Computed values

According to r²SCAN0, O5Rb3Re (P21/c) has a computed band gap of 5.4 eV. According to r²SCAN+rVV10, Au2F8Sn (P-1) has an E_above_hull of 23 meV/atom, an atomisation energy per atom of 3.41 eV atom⁻¹, a ρ of 7.05 g/cm³ and a formation energy with SOC of -1.766 eV atom⁻¹. According to DFT-r2SCAN, InS2Ta (P63/mmc) has a plasma energy of 3.96 eV, a vF,rms of 5.97 ×10⁵ m/s, a product of resistivity and mean free path of 20.5 ×10⁻¹⁶ Ω m², a minimum plasma frequency of 3.13 eV, a maximum plasma frequency of 4.31 eV and a product of bulk resistivity and mean free path (ρ0λ) along the optimal axis of 16.6 ×10⁻¹⁶ Ω m². At the DFT-r2SCAN level, CCo2GeSnY2 (Cm) shows a Fermi-level density of states of 0.46 per eV per atom. At the r²SCAN+rVV10 level, a film of tetragonal ThOTe (001) on trigonal SrMg2Sb2 (0001) shows a separation work of 0.430 J/m², a smallest cross-interface atomic separation of 2.94 Å and an interfacial dipole energy of 0.561 eV. According to DFT-r2SCAN, Pd15PtIn4 (P4/mmm) has an occupation n_5p per In atom of 1.9 and an occupied In 5p band center relative to the Fermi level of -3.63 eV. At the RS-DDH level, F6SnSr (R-3m) shows a computed band gap of 10.1 eV. At the r²SCAN+D3(BJ)-ATM level, Mg2O5Te (Cmcm) shows a lowest zone-center optical phonon frequency (negative if imaginary) of 96.26 cm⁻¹, an average high-frequency dielectric constant of 3.134 and a mean long-wavelength refractive index of 1.770. According to DFT-r2SCAN, Ag7Au3 (C2/m) has an elastic constant C44 of 44.1 GPa, an elastic constant C55 of 21.6 GPa, an elastic constant C66 of 40.7 GPa, an elastic constant C15 of 11.4 GPa, an elastic constant C25 of 2.9 GPa and an elastic constant C35 of -11.6 GPa. According to r²SCAN+U, Ba4Mn3O12Ti (R-3m) (for T = 300 K) has a cubic-to-harmonic force ratio in percent at classical thermal displacements of 14, a percentage contribution of four-phonon processes to the scattering of heat-carrying phonons of 6 and a coherences' conductivity κC as a percentage of total lattice thermal conductivity of 10. At the DFT-HSE06 level, Hf on Zr's site next to Hf on Zr's site in monoclinic ZrO2 (P21/c) shows an E_bind for Fermi level at the host's own trapped hole's level (energy released on pairing) of 0.00 eV, an E_bind for EF = Ev + Eg/2 (energy released on pairing) of 0.00 eV, an E_bind for n-type limit, EF = Ec (energy released on pairing) of 0.00 eV and an E_bind for neutral defects (energy released on pairing) of 0.00 eV. According to DFT-r2SCAN, Mg3Pd12W (P4/mmm) has a bulk resistivity times mean free path along the axis where the product is largest of 25.4 ×10⁻¹⁶ Ω m². At the MS-PBEl level, La2LuNiAl3Ge2 (Amm2) (+2% uniaxial strain along [010]) shows a DOS near EF (about ±0.2 eV) of 0.484 states/eV per atom. At the DFT-r2SCAN level, Sr3Zn3Si (C2/m) shows a N_4d(EF) of Sr in states/(eV·Sr atom) of 0.79, a N_3d(EF) of Zn in states/(eV·Zn atom) of 0.008 and a N_3p(EF) of Si in states/(eV·Si atom) of 0.39. At the DFT-PBEsol level, K3Nb2AsSe11 (Cc) shows a formation enthalpy of -0.7 eV atom⁻¹. According to DFT-r2SCAN, Sc4CoAu3 (P4/mmm) has a L* (CIELAB colour) of 67, an a* of 6, a CIE 1976 b* coordinate of 5 and a metric chroma C*ab of 8. At the r²SCAN shifted to the HSE06 gap level, AgLi3Pu2Se6 (C2/m) shows a computed energy difference ΔE (absorption onset minus band gap) of 0.21 eV, a direct optical absorption onset E_onset at 10 μm⁻¹ of 1.06 eV, an α_direct at λ = 589 nm of 15 per μm and an ideal solar cell efficiency for a 0.5 μm thick absorber with direct absorption only of 22.2 %. According to DFT-r2SCAN, ZrAuGaAl (Pmmm) has a shear modulus of 59.5 GPa, a Young modulus of 154 GPa, a Poisson's ratio σ of 0.30, a ρ of 9.17 g/cm³, a K of 126 GPa and an AU of 0.26. At the DFT-r2SCAN level, Rh6SnW (P4/mmm) shows a N_5d(EF) of W in states/(eV·W atom) of 0.45, a N_4d(EF) of Rh in states/(eV·Rh atom) of 0.54, a N_5s(EF) of Sn in states/(eV·Sn atom) of 0.034 and a N_5p(EF) of Sn in states/(eV·Sn atom) of 0.15. At the DFT-r2SCAN level, La3N4Y (P2/c) shows an Y-site Vzz of -1.16 ×10²¹ V/m² and an EFG asymmetry parameter η at the Y site of 0.15. According to HSE03, AuGa2 (Ibam) has a V/N of 18 Å^3/atom. When AuGa2 (Fm-3m) is measured, the volume is 18.57 Å³/atom (diffraction). At the DFT-r2SCAN level, Y2RuIn8 (P4/mmm) shows a shear modulus of 39.1 GPa, a Young modulus of 99.2 GPa, a Poisson's ratio σ of 0.27, a ρ of 7.70 g/cm³, a K of 71.5 GPa and an AU of 0.03. At the DFT-r2SCAN level, the interface between largely disordered Sc3Tl and a-HfO2 (remark: a learned potential made the glass) shows a separated-electrode WF of 3.163 eV and a W_sep (unrelaxed) of 4.087 J/m². At the DFT-HSE06 level, Cs3HF2 (I4/mmm) shows a computed band gap of 4.0 eV.